Task: estimate the r2SCAN+rVV10 result for melt-quenched amorphous Si0.69Ca0.31O0.76N0.62 (remark: a learned potential made the glass).
Answer: Cahill-Pohl minimum thermal conductivity at room temperature 1.2 W/m·K, high-temperature limit of the Cahill-Pohl minimum thermal conductivity 1.5 W/m·K, longitudinal sound velocity vl 7.04 km/s and shear wave velocity 3.89 km/s

Task: estimate the r²SCAN result for BaSrAgSn (F-43m).
Answer: plasma frequency 3.39 eV, √⟨v_F²⟩ 4.34 ×10⁵ m/s and ρλ 23.4 ×10⁻¹⁶ Ω m²

Q: What does r²SCAN give for TaBeB (I41md)?
A: The net magnetic moment μ is 0.00 μB per atom.

Task: estimate the r²SCAN result for CaCu8As4 (I4/m, tetragonal).
Answer: closest Cu–As contact distance 2.44 Å, dNN(Cu–Cu) 2.45 Å and closest Ca–As contact distance 3.21 Å

Q: What does r²SCAN give for Ta2Ru (P-3m1, trigonal) (remark: metallic, and in good metals electrons carry most of the heat)?
A: The electronic contribution to the thermal conductivity at room temperature (Wiedemann–Franz law) is 60 W/m·K, the Pugh's ratio B/G is 2.23, the speed of sound (longitudinal) is 5.05 km/s, the shear wave velocity is 2.67 km/s, the average acoustic velocity is 2.99 km/s, the Debye temperature is 351 K and the theoretical minimum κL is 0.90 W/m·K.

Q: What does r2SCAN shifted to the HSE06 gap give for InRhTeO6 (P-31c, trigonal)?
A: The computed optical absorption onset relative to Eg is 0.78 eV, the threshold energy for direct absorption of 10 per micrometer is 3.77 eV, the α at 589 nm (direct transitions only) is 0.00 per μm and the maximum theoretical PV efficiency for a 0.5-micrometer-thick absorber (direct absorption only) is 4.1 %.

Q: What does r2SCAN+U+rVV10 give for manganic fluoride (MnF3) (C2/c, monoclinic)?
A: The volume per atom is 12.0 Å³ per atom.
In the lab, MnF3 (C2/c) shows a volume of 12.55 Å³/atom (diffraction).

Q: What does r2SCAN+rVV10 give for the (1 0 -1) surface of In3AsTe3 (Cm, monoclinic) (remark: perhaps lowered by a distortion)?
A: The E_surf is 0.51 J/m2.

Q: What does rSCAN give for lead diselenide (PbSe2) (Fd-3m, cubic)?
A: The computed band-gap energy is 0.00 eV.

Task: estimate the r2SCAN+rVV10 result for the (0 1 0) surface of PNF2 (Cmc21, orthorhombic) (terminated by 2 F, with P beneath, from the bulk band edges).
Answer: CBM depth below vacuum 1.43 eV

Task: estimate the r2SCAN shifted to the HSE06 gap result for Rb2(NH3)2C2 (C2/m).
Answer: threshold energy for direct absorption of 1 per micrometer 5.56 eV, computed optical absorption onset relative to Eg 0.35 eV, threshold energy for direct absorption of 10 per micrometer 6.07 eV, α at 589 nm (direct transitions only) 0.00 per μm and maximum theoretical PV efficiency for a 0.5-micrometer-thick absorber (direct absorption only) 0.0 %

Q: What does r2SCAN+D3 give for melt-quenched amorphous Se34.7Te33.3Ge21Ga11 (remark: a learned potential made the glass)?
A: The ΔEf is -0.172 eV atom⁻¹.

Q: What does r²SCAN give for KAg3CdC6N6 (P312, trigonal) (+1.5% biaxial strain in the (0001) plane, other dimensions held)?
A: The electron effective mass is 0.60 m_0.

Task: estimate the HSE06 result for rock-salt AgF (Fm-3m) (on the r2SCAN structure).
Answer: computed band-gap energy 1.36 eV
Measurements on it find a band gap of 2.8 eV (4.8 K).

Task: estimate the r²SCAN result for a Cr interstitial (Cr_i) in ordered W0.25Mo0.75 (Fm-3m, cubic) (remark: sensitive to the k-mesh).
Answer: interstitial chromium binding energy -6.76 eV

Q: What does LDA give for HfSn2S6 (P-31m, trigonal)?
A: The computed band-gap energy is 0.44 eV.

Task: estimate the r2SCAN+rVV10 result for RaGa2Te4 (I422, tetragonal).
Answer: average Bader charge of Ra 1.48 e, average Bader charge of Ga 0.71 e and average Bader charge of Te -0.73 e

Q: What does r²SCAN give for PrRhC2 (Amm2, orthorhombic)?
A: The 44 component of the elastic stiffness tensor in Voigt notation is 105 GPa, the 55 component of the elastic stiffness tensor in Voigt notation is 58.2 GPa and the 66 component of the elastic stiffness tensor in Voigt notation is 66.4 GPa.

Task: estimate the r2SCAN+rVV10 shifted to the HSE06 gap result for Tl2Sr3Br8 (C2/m, monoclinic).
Answer: long-wavelength index of refraction 1.78, high-frequency dielectric constant ε∞ 3.18, refractive index at 589 nm 1.83, birefringence Δn at long wavelengths 0.015, birefringence at a wavelength of 589 nm 0.018 and Abbe number 26

Task: estimate the r²SCAN result for CrTlF6 (R-3, rhombohedral) (on the lattice of MoTlF6).
Answer: maximum atom-resolved spin moment 2.603 μ_B

Q: What does r2SCAN+rVV10 give for C7H8N4S (P21, monoclinic)?
A: The electron occupation of the 3p subshell per sulfur atom is 4.4 and the VBM-referenced center of mass of the occupied S 3p partial DOS is -1.43 eV.

Q: What does r2SCAN+U give for Al9CrO12(BO3)2 (P1, triclinic)?
A: The average Bader charge of Al is 2.59 e, the average Bader charge of Cr is 1.90 e, the average Bader charge of B is 2.43 e and the average Bader charge of O is -1.67 e.

Task: estimate the r2SCAN+rVV10 result for ordered In0.5Ga0.5Se0.5S0.5 (P-3m1, trigonal) (at 300 K).
Answer: frequency below which phonons contribute 50% of κL 54 1/cm and frequency below which phonons contribute 90% of κL 97 1/cm

Q: What does PBE0 give for an Ag–N defect pair (Ag_Zn–N_O) in zinc monoxide (ZnO)?
A: The pairing energy ((Ag_Zn-N_O)[2+] formed from Ag_Zn[0] + N_O[2+], energy cost of separating the pair) is 2.10 eV, the pairing energy ((Ag_Zn-N_O)[0] formed from Ag_Zn[0] + N_O[0], energy cost of separating the pair) is 0.87 eV and the pairing energy ((Ag_Zn-N_O)[-] formed from Ag_Zn[-] + N_O[0], energy cost of separating the pair) is 0.73 eV.